## TiVRu2 [Fm-3m]
r²SCAN results
largest sphere-integrated spin magnetic moment: 0.67 μ_B

## MnSeS [R3m]
r2SCAN+rVV10 results
largest sphere-integrated spin magnetic moment: 3.02 μ_B

## NiSO4 [Cmcm, orthorhombic]
r2SCAN+U results
largest sphere-integrated spin magnetic moment: 1.73 μ_B
energy of the most stable non-altermagnetic spin configuration with respect to the most stable altermagnetic one: -2.4 meV per magnetic atom
experiment: ordered moment = 2.1 μB (CrVO4 type, for Ni, neutron diffraction)

## CuHF3 [P2_1/c, monoclinic]
r2SCAN+U results
largest sphere-integrated spin magnetic moment: 0.80 μ_B
energy of the most stable non-altermagnetic spin configuration with respect to the most stable altermagnetic one: -0.5 meV per magnetic atom

## TiCoCuGa [F-43m, cubic]
r²SCAN results
largest sphere-integrated spin magnetic moment: 1.41 μ_B

## V6AuAs [Pm-3, cubic]
r²SCAN results
largest sphere-integrated spin magnetic moment: 1.12 μ_B

## LiCoF4 [P2_1/c, monoclinic]
r2SCAN+U results
largest sphere-integrated spin magnetic moment: 3.09 μ_B
energy of the most stable non-altermagnetic spin configuration with respect to the most stable altermagnetic one: -0.5 meV per magnetic atom
experiment: ordered moment = 3.62 μB (for Co, 2 K, neutron powder diffraction)

## Ni3In [P63/mmc]
r²SCAN results
largest sphere-integrated spin magnetic moment: 0.43 μ_B

## KAgOsBr6 [P312, trigonal]
r2SCAN+rVV10 results
largest sphere-integrated spin magnetic moment: 1.19 μ_B

## Hf3VGa2N2 [P3m1, trigonal]
r²SCAN results
largest sphere-integrated spin magnetic moment: 1.22 μ_B

## γ-FeO2H [Cmcm, orthorhombic]
r2SCAN+U results
largest sphere-integrated spin magnetic moment: 3.96 μ_B
experiment: FeO2H (α (goethite), Pnma): ordered moment = 4 μB (for Fe)

## MnAuSe2 [Ibam, orthorhombic]
r2SCAN+rVV10 results
largest sphere-integrated spin magnetic moment: 3.53 μ_B